Q: What does r2SCAN+rVV10 with HSE06 band edges give for the trigonal MgBr₂(0001)/hexagonal WSe₂(0001) heterointerface?
A: The valence offset (film less substrate) is -2.79 eV and the conduction offset (film less substrate) is 1.25 eV.

Task: estimate the HSE06+SOC result for the HgMgSe (31.25% Hg)/InAsP (37.5% P) heterojunction grown on InP(110) (remark: this method failed a lab check: barrier for electrons).
Answer: electron barrier from the first layer into the second -0.172 eV

Task: estimate the DFT (r2SCAN) result for Au5SnGe in P4/mmm.
Answer: reflectance (450 nm) 62 %, reflectance (550 nm) 66 %, reflectance (633 nm) 69 % and reflectance (650 nm) 70 %

Task: estimate the DFT (r2SCAN) result for Mg3Ni2 in R-3.
Answer: states at the Fermi level per eV per atom of its element (Ni 3d) 0.59

Task: estimate the r2SCAN+rVV10 result for BaYAgTeSe₂ in Cmcm.
Answer: gap slope with pressure -4.4 meV/GPa, calculated gap slope with log volume 0.18 eV, calculated least direct gap slope with log volume -0.50 eV and hydrostatic bulk modulus 40.3 GPa

Task: estimate the DFT (r2SCAN) result for YbCuW2O8 in P2/c (at 300 K).
Answer: median free path (heat carriers) 5.8 nm, median speed (heat carriers) 1.9 km/s and median lifetime (heat carriers) 3.2 ps

Q: What does HSE06+BSE give for Ba₂LaTaO₆ in C2/m (remark: doubtful)?
A: The binding energy of the lowest direct exciton is 0.604 eV and the refractive index at 589 nm with excitons is 2.185.

Task: estimate the DFT (r2SCAN) result for Fe6CoIr in Cmmm.
Answer: states at Fermi level with spin-orbit coupling 0.32 per eV per atom and cohesive energy with spin-orbit coupling 4.98 eV/atom

Q: What does r2SCAN+rVV10 give for LaTiSb2 in P4/nmm?
A: The volume is 26.6 Å³/atom.

Task: estimate the hybrid DFT (HSE06) result for In₂Ga₂P₃As in P3m1.
Answer: formation energy -0.38 eV/atom

Q: What does r2SCAN+D4 give for LiHS in Ama2 (using the LiHSe cell parameters)?
A: The lowest optical phonon at the zone centre (negative if imaginary) is 125.6 cm⁻¹, the mean electronic relative permittivity is 2.777 and the long-wavelength refractive index (mean over directions) is 1.667.

Task: estimate the HSE06+D3 result for KCu₄AsS₄ in P2₁.
Answer: volume 18.5 Å³/atom
In experiments on it, the volume is 19.65 Å³/atom (293 K, diffraction).

Q: What does DFT (r2SCAN) give for Ca₄Cu₃Au in Pmm2?
A: The shear modulus is 20.7 GPa, the Young's modulus is 53.5 GPa, the Poisson ratio is 0.29, the density is 4.72 g/cm³, the hydrostatic bulk modulus is 43.0 GPa and the universal anisotropy index is 0.25.

Q: What does DFT (r2SCAN) give for Mg₄Ni₂Sn₅ in P2/m?
A: The plasma frequency is 5.69 eV, the rms Fermi velocity is 8.57 ×10⁵ m/s, the resistivity times mean free path is 14.1 ×10⁻¹⁶ Ω m², the lowest plasma frequency is 4.17 eV, the highest plasma frequency is 7.63 eV and the resistivity times mean free path along best axis is 9.08 ×10⁻¹⁶ Ω m².

Q: What does DFT (r2SCAN) give for VAuGa in P4/nmm?
A: The resistivity times mean free path along worst axis is 86.3 ×10⁻¹⁶ Ω m².

Q: What does DFT (r2SCAN) give for Zr2ZnP in Amm2?
A: The permittivity at 633 nm (ε1) is 1.8 and the permittivity at 633 nm (ε2) is 16.

Q: What does DFT (r2SCAN) give for Ta₃C in P6₃22?
A: The calculated band gap is 0.00 eV.

Task: estimate the DFT (r2SCAN) result for Ta₂Cu in I4/mcm.
Answer: width of hyperbolic range 0.00 eV and mean interband ε2 from 800 to 2500 nm 52

Q: What does DFT (r2SCAN) give for the (001) surface of Rb₂Gd₄Cu₄S₉ in C2/m (top layer Cu, then S)?
A: The moment within spheres of topmost atoms (Gd) is 6.95 μB.

Q: What does hybrid DFT (HSE06) give for Pb₄Cd₂Te₅Se in C2/m ((001)-plane biaxial strain: -2%)?
A: The energy relative to the unstrained cell is 5.193 meV/atom and the mean in-plane stress, positive in tension is -1.339 GPa.

Q: What does r2SCAN+U give for Ca2MnTaO6 in P21/m?
A: The magnetic moment is 0.00 μB/atom.

Task: estimate the r2SCAN+rVV10 result for Bi₆GeTe₁₀ in R-3m.
Answer: electrons per atom (filled shells, Bi 6s) 2.0, band centre from the valence band top (filled shells, Bi 6s) -10.90 eV, electrons per atom (filled shells, Bi 6p) 2.6, electrons per atom (filled shells, Ge 4s) 1.9, band centre from the valence band top (filled shells, Ge 4s) -7.17 eV and electrons per atom (filled shells, Ge 4p) 2.1

Q: What does DFT (r2SCAN) give for Sc₃HfAl₈ in P3m1?
A: The field gradient Vzz (Hf) is -2.11 ×10²¹ V/m², the field gradient's asymmetry (Hf) is 0.00, the quadrupole coupling size (Hf) is 172 MHz and the highest NQR line (Hf) is 36.9 MHz.

Task: estimate the HSE06+SOC result for positive charge carriers (holes) in orthorhombic Ca₂Ge.
Answer: Seebeck coefficient at 900 K (doping 1e+18 per cm³) 226 μV/K, Seebeck coefficient at 900 K (doping 1e+19 per cm³) 383 μV/K, Seebeck coefficient at 900 K (doping 1e+20 per cm³) 204 μV/K and Seebeck coefficient at 900 K (doping 1e+21 per cm³) 72 μV/K

Q: What does DD-RSH-CAM give for thortveitite-type In₂Si₂O₇?
A: The calculated band gap is 6.58 eV.

Q: What does hybrid DFT (HSE06) give for MnCoZn2 in I4/mmm (at 6 GPa)?
A: The calculated band gap is 0.00 eV.

Task: estimate the r2SCAN+rVV10 result for Cd₂SiS₄ in Fd-3m.
Answer: binding energy of a hydrogen-like donor 13.5 meV, orbital radius of a hydrogen-like donor 37.0 Å and static permittivity that screens a point charge 14.4

Task: estimate the DFT (r2SCAN) result for Zn₄MnSe₅ in Cm.
Answer: density 5.09 g/cm³, energy above competing phases 7 meV/atom and cohesive energy 3.04 eV/atom
In the lab, Zn0.8Mn0.2Se (alloy, wurtzite, P63mc) shows a density of 5.0685 g/cm³ (X-ray density, X-ray diffraction).

Task: estimate the rev-vdW-DF2 result for Cd₂Al₂S₄Se in P-3m1.
Answer: volume 21.9 Å³/atom

Task: estimate the DFT (r2SCAN) result for Pd₂In in Pnma.
Answer: permittivity at 633 nm (ε1) -9.5 and permittivity at 633 nm (ε2) 14

Task: estimate the r2SCAN+rVV10 result for the neutral point defect V_{Cu} in orthorhombic CuGeO₃ (at the Cu-rich extreme).
Answer: unrelaxed formation energy 4.49 eV and change of net moment 1 μB

Task: estimate the DFT (r2SCAN) result for B4CO4 in I-4.
Answer: highest polar longitudinal frequency 1320 cm-1